{"compound": "Cd1 La1 O1 Sb1", "space_group": "P4/nmm", "method": "DFT-HSE06", "theoretical band gap [eV]": 1.30}
{"compound": "Al2 Mg2 Se5", "space_group": "P-3m1", "system": "Li_Mg", "method": "r2SCAN+rVV10 with HSE06 band edges", "remark": "further charges may be stable", "(−/0) level relative to the valence band maximum [eV]": 0.56, "(−/0) level's depth below the conduction band minimum [eV]": 1.57}
{"compound": "hexagonal vanadium disilicide", "system": "biaxially strained by -1% in the (11-20) plane", "method": "MS0", "volume per atom [Å^3/atom]": 12.4, "expt.": "unstrained VSi2 (P6422): volume 12.82 Å³/atom (diffraction)"}
{"compound": "Cd5 S3 Se2 Te1 Zn1", "space_group": "Cm", "method": "DFT-PBEsol", "bulk modulus K [GPa]": 55}
{"compound": "Au1 Ga1", "space_group": "Pnma", "method": "DFT-r2SCAN", "intraband plasma frequency [eV]": 6.32, "√⟨v_F²⟩ [×10⁵ m/s]": 10.6, "ρ·λ [×10⁻¹⁶ Ω m²]": 13.8, "smallest principal plasma frequency [eV]": 5.33, "max. plasma freq. [eV]": 7.32, "resistivity–mean free path product along the best axis [×10⁻¹⁶ Ω m²]": 10.5}
{"compound": "C6H14N4O4Te2", "space_group": "P-1", "method": "SOGGA11", "remark": "doubtful", "harmonic mean of the directional hole effective masses [m0]": 1.855}
{"compound": "Nb2Ir2InBi", "space_group": "I-42d", "method": "DFT-r2SCAN", "mean Nb Bader volume [Å^3]": 15.6, "mean Ir Bader volume [Å^3]": 24.6, "mean In Bader volume [Å^3]": 18.9, "mean Bi Bader volume [Å^3]": 23.5}
{"compound": "Ca2CuO2I", "space_group": "R-3m", "method": "r2SCAN shifted to the HSE06 gap + SOC", "ordinary index n_o at 589 nm (E ⊥ c)": 2.11, "refractive index along the c axis at 589 nm": 2.04}
{"compound": "Mg3(BO3)(CO3)(OH)", "space_group": "C2", "method": "DFT-HSE06", "magnetic moment [μB/atom]": 0.00}
{"compound": "Co5 Y8", "space_group": "P21/c", "method": "DFT-r2SCAN", "theoretical band gap [eV]": 0.00}
{"compound": "Ba1 Co1 La8 O26 Si6", "space_group": "P1", "method": "DFT-HSE06", "theoretical lowest direct bandgap [eV]": 5.13}
{"compound": "YScS2", "space_group": "R3m", "method": "DFT-r2SCAN", "ΔH_f [eV atom⁻¹]": -2.16}
{"compound": "Am2 N4 U1", "space_group": "Pbam", "method": "DFT-r2SCAN", "ΔH_f [eV atom⁻¹]": -1.44}
{"compound": "Cl1 La1 Te1", "space_group": "Pnma", "method": "r2SCAN+rVV10", "E_hull [meV per atom]": 0.0, "crystal binding energy relative to isolated atoms [eV atom⁻¹]": 5.05, "density ρ [g cm⁻³]": 5.92, "ΔH_f (incl. SOC) [eV atom⁻¹]": -2.363}
{"compound": "Ga2 Po4 Zn1", "space_group": "P-42m", "method": "DFT-HSE06", "theoretical band gap [eV]": 0.50}
{"compound": "C1 Cl6 Ho1", "space_group": "P-31m", "method": "r2SCAN+rVV10", "density ρ [g cm⁻³]": 2.85, "energy relative to competing phases [meV per atom]": 25}
{"compound": "Al12 La2 Pt7", "space_group": "P-6", "method": "DFT-r2SCAN", "DOS at the Fermi level [per eV per atom]": 0.24}
{"compound": "C2 Ge2 Nb1 Ti3", "space_group": "P3m1", "method": "DFT-r2SCAN", "DOS at the Fermi level [per eV per atom]": 0.46}
{"compound": "Hf2 Se3 Te1", "space_group": "Pm", "system": "nanosheet, 2-layer", "method": "HSE06+D3", "theoretical minimum direct band gap [eV]": 0.659}
{"compound": "2H beta-cuprous thiocyanate", "system": "N_i", "method": "DFT-HSE06", "(−/0) level relative to the valence band maximum [eV]": 0.84, "(−/0) level's depth below the conduction band minimum [eV]": 2.36, "(2−/−) level relative to the valence band maximum [eV]": 2.07, "(2−/−) level's depth below the conduction band minimum [eV]": 1.13}
{"compound": "dititanium carbide", "space_group": "R-3m", "method": "DFT-r2SCAN", "density ρ [g cm⁻³]": 4.52, "energy relative to competing phases [meV per atom]": 20, "crystal binding energy relative to isolated atoms [eV atom⁻¹]": 6.39, "Fermi-level density of states [per eV per atom]": 0.67}
{"compound": "F2 Hf1 O6 P2", "space_group": "P-3m1", "method": "r2SCAN+rVV10", "volume per atom [Å^3/atom]": 13.3}
{"compound": "Ni5 Zn1", "space_group": "P-62m", "method": "DFT-r2SCAN", "theoretical band gap [eV]": 0.00}
{"compound": "Mg1 N2 Sr2", "space_group": "Ibam", "method": "DFT-HSE06", "theoretical lowest direct bandgap [eV]": 2.03, "theoretical band gap with SOC [eV]": 2.03}
{"compound": "C14H16MnN2O6", "space_group": "P21/c", "method": "r2SCAN+rVV10", "zz component of the N electric-field-gradient tensor in its principal axis system [×10²¹ V/m²]": -7.86, "electric field gradient asymmetry η at the nitrogen nucleus": 0.25, "N quadrupolar coupling constant C_Q (absolute value) [MHz]": 3.88, "highest NQR transition frequency for N [MHz]": 3.15, "zz component of the Mn electric-field-gradient tensor in its principal axis system [×10²¹ V/m²]": -1.00, "electric field gradient asymmetry η at the manganese nucleus": 0.84}
{"compound": "B2 Ca1 Mn1 O5", "space_group": "P21/c", "method": "r2SCAN+U", "bandgap pressure coefficient α_P [meV/GPa]": 4.0, "theoretical bandgap volume deformation potential α_V [eV]": -0.41, "theoretical slope of the minimum direct gap vs. ln(V/V_0) [eV]": -0.47, "logarithmic volume derivative of the magnetic moment": 0.09, "bulk modulus B [GPa]": 102}
{"compound": "ZnGa2O4 (100) (Fd-3m) on Pd (100) (Fm-3m)", "method": "r2SCAN+rVV10", "remark": "an idealized interface; this method failed its lab check", "inverse interface capacitance with both electronic and lattice screening [m²/F]": -0.4, "added EOT (electronic + ionic response) [Å]": -0.2}
{"compound": "Ac1 K2 Pu1 Se4", "space_group": "P2/m", "method": "r2SCAN+rVV10", "magnitude of m_s(Pu) with SOC [μB]": 4.67, "total spin magnetic moment with spin-orbit coupling [μB per formula unit]": 4.85}
{"compound": "Mg1 O3 V1", "space_group": "Cmcm", "system": "W_V, 1-in-8 replacement", "method": "r2SCAN+rVV10", "remark": "doubtful: it includes the strain energy of another functional's geometry", "substitution energy E_sub [eV]": 3.54}
{"compound": "Bi1 Ga1 Sb2 Te6", "space_group": "Cm", "system": "nanosheet, layer count 1", "method": "r2SCAN+D3(BJ)", "energy of cleavage [J/m2]": 0.32}
{"compound": "Co1 Ir12 Rh3", "space_group": "P4/mmm", "method": "DFT-r2SCAN", "N(E_F) with SOC [per eV per atom]": 0.88, "cohesive energy per atom with spin-orbit coupling (SOC) [eV atom⁻¹]": 6.08}
{"compound": "Ni9 Pd2 Pt1", "space_group": "P4/mmm", "method": "PBEsol+DMFT", "maximum PM-phase persistent d-shell moment [μB]": 0.432, "max. instantaneous d moment [μB]": 1.056, "QP mass enhancement": 2.364}